First-principles data

Measurements on unstrained Al5C3N (P63mc) find a highest zone-centre phonon of 855 cm⁻¹ (powder, Raman backscattering). According to GGA-PBEsol, Al5C3N (space group P63mc) (+1% uniaxial strain along [11-20]) (remark: without LO-TO splitting) has a highest phonon wavenumber at q = 0 (without LO–TO splitting) of 864 cm-1.
At the HSE level, KVCl4 (space group I4_1/amd, tetragonal) shows a theoretical direct band gap of 3.43 eV.
At the r2SCAN shifted to the HSE06 gap level, MnCN2 (space group R-3m) shows a refractive index for 589 nm light polarised normal to the c axis of 1.89 and a n (E ∥ c, λ = 589 nm) of 2.78.
At the r²SCAN level, a (131) slab of Ta4Nb2C5 (space group C2/m, monoclinic) shows a WF of 3.62 eV.